First-principles data

HSE06@PBE run on β-trisilicon tetranitride in P6_3/m finished: computed maximum bandgap in the neighbourhood of the Fermi energy = 5.807 eV, computed HOMO-LUMO energy gap ΔEHL = 5.807 eV [experiment: Si3N4 (amorphous): band gap 5.0 eV (approximate value)]
DFT-PBE run on MgPbSeTe in R3m, neutral missing Se atom, cell size N_atoms = 28 finished: computed maximum bandgap in the neighbourhood of the Fermi energy = 0.684 eV, computed HOMO-LUMO energy gap ΔEHL = 0.684 eV
DFT-PBEsol run on MgTaNbO6 in P4_2nm, neutral missing O atom (site 2 of 3), cell size N_atoms = 36 (remark: doubtful: the moment doesn't fit the electron count, so bands are partly filled on this k-mesh) finished: computed maximum bandgap in the neighbourhood of the Fermi energy = 2.625 eV, computed HOMO-LUMO energy gap ΔEHL = 0.000 eV
PBEsol+D3 run on Al4TeSe2S in P3m1 finished: computed maximum bandgap in the neighbourhood of the Fermi energy = 0.511 eV, computed HOMO-LUMO energy gap ΔEHL = 0.511 eV
DFT-HSE06 run on ZrS2, neutral S vacancy in a sheet, 36-atom cell (remark: doubtful: the k-mesh, or the interpolation on it, may be too coarse) finished: computed maximum bandgap in the neighbourhood of the Fermi energy = 1.874 eV, computed HOMO-LUMO energy gap ΔEHL = 0.179 eV, total magnetization of the cell = 0.000 μ_B, maximum local spin moment = 0.000 μ_B
BLYP run on Pb4SnSe3Te2 in Cm, I substituting for Te (site 2 of 2), 1 in 6 finished: computed maximum bandgap in the neighbourhood of the Fermi energy = 0.390 eV, computed HOMO-LUMO energy gap ΔEHL = 0.000 eV
DFT (LDA) run on In16O23N in P1 (remark: doubtful) finished: computed maximum bandgap in the neighbourhood of the Fermi energy = 0.324 eV
HSE06@PBE run on trigonal Se in P3121 finished: computed maximum bandgap in the neighbourhood of the Fermi energy = 1.741 eV, computed HOMO-LUMO energy gap ΔEHL = 1.741 eV [experiment: band gap 1.8 eV (hexagonal selenium, quoted experimental value)]